Computed values

crystal & symmetry & case & method & remark & result & expt. \\
\hline
CrZrSnO6 & P42nm & at 600 K & r2SCAN+U & - & lattice thermal conductivity 4.5 W/(m K); isotopically pure lattice thermal conductivity 4.5 W/(m K); lattice thermal conductivity in 100 nm grains 3.8 W/(m K); lattice thermal diffusivity 1.3 mm²/s; isochoric heat capacity 3.34 MJ/(m³ K); heat capacity weighted anharmonic linewidth percent of frequency 4.8 & - \\
strontium ruthenium rhodium silicide SrRuRhSi$_{2}$ & I$\bar{4}$m2 & - & r²SCAN & metallic, and in good metals electrons carry most of the heat & electronic thermal conductivity by Wiedemann Franz at 300 K 33 W/(m K); bulk over shear modulus 1.25; longitudinal sound speed 5.37 km/s; transverse sound speed 3.34 km/s; mean sound speed 3.68 km/s; Debye temperature 417 K; minimum lattice thermal conductivity 0.97 W/(m K) & - \\
4H-BaRuO$_{3}$ & P6$_{3}$/mmc & - & r²SCAN & - & rms displacement at 298 K (Ba, c) 0.111 Å; rms displacement at 298 K (Ba, perpendicular to c) 0.083 Å; rms displacement at 298 K (Ru, c) 0.059 Å; rms displacement at 298 K (Ru, perpendicular to c) 0.060 Å; rms displacement at 298 K (O, c) 0.085 Å; rms displacement at 298 K (O, perpendicular to c) 0.089 Å & - \\
Zr$_{2}$PSe$_{2}$ & R$\bar{3}$m & - & r2SCAN+rVV10 & - & plasma frequency 3.70 eV; rms Fermi velocity 6.30 ×10⁵ m/s; resistivity times mean free path 23.2 ×10⁻¹⁶ Ω m²; lowest plasma frequency 1.56 eV; highest plasma frequency 4.40 eV; resistivity times mean free path along best axis 16.5 ×10⁻¹⁶ Ω m² & - \\
ScHfMo$_{4}$ intermetallic & F$\bar{4}$3m & - & r²SCAN & - & elastic constant (C11) 253 GPa; elastic constant (C12) 153 GPa; elastic constant (C44) 71.1 GPa & - \\
C33H34BLiN2O6 & P1 & - & r2SCAN+rVV10 & - & energy above hull 174 meV/atom; cohesive energy 5.04 eV/atom; density 1.35 g/cm³ & - \\
BaRuSi & P4/nmm & - & r²SCAN & - & nearest neighbours (Ru–Si) 2.37 Å; nearest neighbours (Ba–Ru) 3.41 Å & - \\
SrTaF7 & P21/m & Li on Sr's site & r2SCAN with HSE06 band edges & further charges may be stable & zero phonon line (electron capture at charge 0) 5.16 eV; relaxation energy (electron capture at charge 0) 3.31 eV; mean phonon energy (electron capture at charge 0) 25 meV; lower bound on the Huang Rhys factor (electron capture at charge 0) 133.2; classical barrier to nonradiative capture (electron capture at charge 0) 0.26 eV; emission peak if radiative (electron capture at charge 0) 1.85 eV & - \\
yttrium aluminum nitride YAl$_{3}$N$_{4}$ & Cm & vacant N site, site 2a at 0.57 0 0.27 & DD-RSH-CAM & further charges may be stable & transition level above valence band (0/-1) 3.73 eV; transition level below conduction band (0/-1) 0.57 eV & - \\
hafnium nickel phosphide Hf$_{6}$NiP$_{2}$ & P$\bar{6}$2m & - & r²SCAN & metallic, and in good metals electrons carry most of the heat & bulk over shear modulus 1.74; longitudinal sound speed 4.67 km/s; transverse sound speed 2.66 km/s; mean sound speed 2.96 km/s; Debye temperature 336 K; minimum lattice thermal conductivity 0.81 W/(m K) & - \\
VNi$_{3}$Pd$_{12}$ intermetallic & P4/mmm & - & r²SCAN & - & magnetisation 0.22 T & - \\
Sr2AgAl3 & Cm & - & r²SCAN & - & mean interband ε2 from 800 to 2500 nm 27 & - \\
famatinite Cu$_{3}$SbS$_{4}$ & - & +2.4% biaxial strain in the (100) plane & r2SCAN+SOC & - & volume 19.7 Å³/atom & unstrained Cu3SbS4 (I-42m): volume = 19.49 Å³/atom (diffraction) \\
PdAg$_{3}$Au$_{3}$In$_{5}$ intermetallic & P3m1 & - & WC & - & density of states within about 0.4 eV of the Fermi level 0.382 states/eV per atom & - \\
Ca2PbNpO6 & R3 & - & r²SCAN & - & energy above hull 64 meV/atom; cohesive energy 5.67 eV/atom; density 6.61 g/cm³; formation energy with spin-orbit coupling -2.824 eV/atom & - \\
Ca3N2 & R-3c & - & r²SCAN & - & volume 18.1 Å³/atom & - \\
VCu$_{7}$ intermetallic & Fm$\bar{3}$m & - & GGA-PBEsol & - & density of states within about 0.2 eV of the Fermi level 0.644 states/eV per atom; spin polarisation near the Fermi level 25.34 %; shear modulus (Hill average) 49.73 GPa; Young's modulus (Hill average) 135.1 GPa; elastic constant C11 189.6 GPa; elastic constant C12 144.2 GPa & - \\
lead mercury telluride PbHg$_{2}$Te$_{3}$ & P$\bar{3}$m1 & at 2 GPa & TM & - & density of states within about 0.2 eV of the Fermi level 0.292 states/eV per atom & - \\
C$_{9}$H$_{11}$CuNO$_{3}$ & P$\bar{1}$ & - & r2SCAN+rVV10 & - & electrons per atom (filled shells, C 2p) 2.7; band centre from the valence band top (filled shells, C 2p) -5.55 eV; electrons per atom (filled shells, O 2p) 4.8; band centre from the valence band top (filled shells, O 2p) -3.68 eV & - \\
YTi$_{2}$Rh$_{4}$Al intermetallic & R$\bar{3}$m & - & r²SCAN & - & reflectance (450 nm) 44 %; reflectance (550 nm) 51 %; reflectance (633 nm) 52 %; reflectance (650 nm) 54 % & - \\
zinc indium gallium oxide ZnInGaO$_{4}$ & R3m & La substitutional on Zn, in the growth that favours it most & r2SCAN with HSE06 band edges & further charges may be stable & formation energy with Fermi level in mid gap 0.24 eV & - \\
cadmium aluminum tantalum oxide Cd$_{2}$AlTaO$_{6}$ & P2$_{1}$/c & - & r²SCAN & - & nearest neighbours (Al–O) 1.92 Å; nearest neighbours (Ta–O) 1.99 Å; nearest neighbours (Cd–O) 2.25 Å & - \\
Ga$_{7}$AlTe$_{4}$Se$_{4}$ & P3m1 & Pb substitutional on Ga (site 5 of 7), 1 in 21 & optB86b-vdW & doubtful & net spin moment of the cell 0.250 μB; largest spin moment on one atom 0.031 μB & - \\
Zn2CoF6 & C2/c & - & HSE & - & sizes of the largest moments within atomic spheres (Co) 2.62 μB & - \\